First-principles data

r2SCAN gives GeSc2S4 (No. 119) a volume of 20.6 Å³ per atom.

Experiment gives WS2 (P63/mmc) a volume of 17.68 Å³/atom (diffraction). optB86b-vdW predicts that 2H-WS2 has a volume of 18.1 Å³ per atom.

r²SCAN+rVV10 gives CuNiSbS3 (No. 19) a volume of 18.3 Å³ per atom.

r2SCAN gives BaCuGa (P213) a volume of 25.6 Å³ per atom.

HSE06 gives TiAuIn2 intermetallic (No. 123) a volume of 19.1 Å³ per atom.

PBEsol gives Au2CuSiTe4 (No. 82) a volume of 27.5 Å³ per atom.

r2SCAN predicts that NiCu5Zn2 (P4/mmm) has a volume of 11.7 Å³ per atom.

r2SCAN gives AgZn5Ga2 intermetallic (No. 139) a volume of 15.8 Å³ per atom.

r²SCAN+U gives BiFe2SbO6 (No. 36) a volume of 13.6 Å³ per atom.

When unstrained Hf (P63/mmc) is measured, the volume is 22.38 Å³/atom (diffraction). HSEsol gives hcp Hf (No. 194) (biaxially strained by -1% in the (10-10) plane) a volume of 21.8 Å³ per atom.

In experiments on unstrained Pb3O4 (P42/mbc), the volume is 18.20 Å³/atom (293 K, diffraction). LDA gives Pb3O4 (Pbam) (-0.75% biaxial strain in the (100) plane) a volume of 15.6 Å³ per atom.

SevenNet-0 (machine-learned potential) gives the barium copper tin germanide BaCuSnGe2 (No. 107) a volume of 23.7 Å³ per atom.